Computed values

At the r2SCAN+U+rVV10 level, LiCrBr₄ in #10 shows a CV at 50 K of 49.8 J/(mol K), a CV at 100 K of 97.2 J/(mol K), a CV at 200 K of 131.4 J/(mol K), a CV at 298 K of 141.0 J/(mol K), a CV at 600 K of 147.6 J/(mol K) and a CV at 1000 K of 148.8 J/(mol K). According to DFT-PBEsol, InSc in #123 has a softest optical mode frequency at q = 0 (negative if unstable) of 163.9 1/cm, a directionally averaged linear coefficient of thermal expansion (CTE) at 300 K of 14.07 ppm/K, a CTE perpendicular to c at 300 K of 15.70 ppm/K, a linear thermal expansion coefficient parallel to the c axis at 300 K of 10.80 ppm/K, a Grüneisen constant γ at 300 K of 1.657 and a heat capacity Cp at 300 K of 50.08 J/(mol K). At the PBEsol+DMFT level, Sc₃MnIn₂ in #123 shows a linear specific heat coefficient γ of 24.114 mJ/(mol K²). According to DFT-r2SCAN, monoclinic Y2O3 in C2/m has a lattice vibrational entropy at 50 K of 6.0 J/(mol K), a lattice vibrational entropy at 100 K of 24.5 J/(mol K), a lattice vibrational entropy at 200 K of 67.5 J/(mol K), a lattice vibrational entropy at 298 K of 104.0 J/(mol K), a lattice vibrational entropy at 600 K of 181.5 J/(mol K) and a lattice vibrational entropy at 1000 K of 243.0 J/(mol K). Experiment gives Y2O3 (Ia-3) a standard entropy of 99.1 J/(mol K) (298.15 K, evaluated compilation).